MACE-MPA-0 (machine-learned potential) gives RuCoAl (space group Cmcm) a volume of 13.0 Å³ per atom. r²SCAN predicts that MgTaCo2 (space group P4/mmm) has a volume of 14.6 Å³ per atom. PET-OMat-S (machine-learned potential) predicts that Cs2NbF4 (space group I4/mmm) has a volume of 21.8 Å³ per atom. r²SCAN predicts that Sc2TiAl9 (space group P4/mmm) has a volume of 16.5 Å³ per atom. PET-OMAD-S (machine-learned potential) gives BaC2 (space group C2/m) a volume of 22.8 Å³ per atom. r²SCAN+rVV10 gives Nb2RhSe6 (space group C2/m) a volume of 21.9 Å³ per atom. r²SCAN+rVV10 gives VMnIrNi (space group Pmmm) (remark: doubtful) a volume of 12.6 Å³ per atom. r²SCAN predicts that Ni2In-type MnPtGa has a volume of 15.1 Å³ per atom. When it is measured, the volume is 15.08 Å³/atom (diffraction).